Ag4SSe (P4mm) by r2SCAN meta-GGA → calculated lowest direct bandgap 1.863 eV
Pt2Te2ClF3 (P1) by HSE06 hybrid DFT → calculated lowest direct bandgap 2.178 eV
HgP2 (No. 33) by r2SCAN meta-GGA → calculated lowest direct bandgap 1.599 eV
MgTe (F-43m), +4.5% shear strain between [001] and [110] by SCAN → calculated lowest direct bandgap 2.893 eV; vs observed: unstrained MgTe (F-43m): band gap 3.6 eV
KLiNb2O6 (No. 38) by DFT-LDA → calculated lowest direct bandgap 2.850 eV
(11-20)-oriented TlTaF6 surface (No. 166), 7.8 Å thick by HSE06 hybrid DFT → calculated lowest direct bandgap 6.502 eV
calcium astatide (CaAt2) (No. 164), biaxial ε_∥ = +3%, (0001) plane by DFT (PBEsol) → calculated lowest direct bandgap 2.673 eV
RbAuS (No. 63) by DFT-LDA → calculated lowest direct bandgap 2.093 eV
ZnIn2GeN4 (No. 121) by HISS → calculated lowest direct bandgap 2.280 eV
Be2Hg2STe3 (Pmm2), -3% biaxial strain in the (001) plane, other dimensions held by evGW0@r²SCAN → calculated lowest direct bandgap 1.199 eV
tin dioxide (SnO2) (No. 72), at p = 6 GPa by DD-RSH-CAM → calculated lowest direct bandgap 3.662 eV; vs observed: SnO2 (rutile, P42/mnm) at ambient pressure: band gap 3.5 eV
Sc6AlN7 (No. 71) by HISS → calculated lowest direct bandgap 2.016 eV
SrGaAlS4 (P4/nbm) by r²SCAN+D3(BJ)-ATM+SOC → calculated lowest direct bandgap 3.438 eV
germanium diselenide (GeSe2) (No. 205) by HSE06 hybrid DFT (remark: doubtful) → calculated lowest direct bandgap 0.691 eV; vs observed: GeSe2 (P21/c): band gap 2.5 eV (crystalline)
BaLa2O4 (No. 63), +1.5% uniaxial deformation along [100] by evGW0@r²SCAN → calculated lowest direct bandgap 4.194 eV
beta-lutetium pyrosilicate by HSE06 hybrid DFT → calculated lowest direct bandgap 6.493 eV; vs observed: optical gap 7.15 eV (10 K, exciton peak in synchrotron VUV luminescence excitation)